crystal & space group & system & theory & remark & computed band gap [eV] & experiment \\
\hline
BiNiCrO$_{5}$ & P$\bar{1}$ & - & HSE & - & 1.99 & - \\
ZnSb (zinc monoantimonide) & P$\bar{1}$ & - & r2SCAN+rVV10 & - & 0.00 & ZnSb (Pbca): band gap 0.5 eV \\
ordered Hf$_{0.5}$ZrTi$_{0.5}$S$_{3}$O & C2 & - & SCAN & - & 1.06 & - \\
C$_{3}$GeSi$_{6}$ & R3m & - & LAK & - & 0.00 & - \\
ZnAlPSe & R3m & spin polarization neglected & HSEsol & - & 2.45 & - \\
Ba$_{2}$NiB$_{2}$O$_{6}$ & C2/m & - & N12-SX & - & 4.61 & - \\
Ti$_{x}$Zn$_{1-x}$NiSb (x = 0.5) & F$\bar{4}$3m & chemically disordered alloy & HSE & - & 0.27 & - \\
Mn$_{3}$NP & Cmcm & ferromagnetic configuration & HSE12 & - & 0.00 & - \\
BaIn(BF$_{4}$)F$_{2}$ & P1 & - & r2SCAN+rVV10 & - & 3.85 & - \\
Rb2HfBr6 & I4/m & - & r²SCAN & - & 3.65 & - \\
SrIrNiP$_{2}$ & I$\bar{4}$m2 & in the unit cell of CaIrNiP$_{2}$ & LDA & - & 0.00 & - \\
Y5Sn3Se & P63/mcm & - & r²SCAN & - & 0.00 & - \\
C13H18BF4NO2 & P21 & - & HSE & - & 5.37 & - \\
CaPm$_{3}$Mn$_{4}$O$_{12}$ & Pm & - & HSE & 4f levels left out & 0.00 & - \\
Cu$_{2}$CdSe$_{4}$ & I4$_{1}$/a & - & GGA-PBEsol & - & 0.00 & - \\
Sc$_{2}$HfC$_{2}$ & Immm & - & HSE & - & 0.00 & - \\
Li$_{3}$NiCoMnO$_{6}$ & C2 & - & HSE & - & 3.33 & - \\
Li$_{4}$TaV$_{2}$Mo$_{5}$N$_{12}$ & P321 & - & GGA-PBEsol & - & 0.00 & - \\
ordered MgSe$_{0.5}$S$_{0.5}$ & P$\bar{4}$m2 & - & HSE & - & 3.83 & - \\
RhV$_{2}$S$_{4}$ & C2/m & - & HSE & - & 0.00 & - \\
K$_{4}$MgF$_{6}$ & R$\bar{3}$c & - & HSE & - & 8.34 & - \\
Mg2Ru2P & P4/mbm & (100) surface, 6.0 Å film & HSEsol & - & 0.00 & - \\
As2SSe2 & R-3m & +1.2% uniaxial strain along [11-20] & HSE06+D3 & - & 0.89 & unstrained As2SSe2 (amorphous): optical gap 1.62 eV (298 K, glass; edge at 15% transmission, 0.178 cm thick (absorption about 8 cm-1), optical transmission) \\
Tl$_{2}$Hg$_{3}$Se$_{4}$ & C2/c & structure relaxed with r2SCAN+rVV10 & HSE & - & 1.77 & optical gap 1.57 eV (at an unstated temperature) \\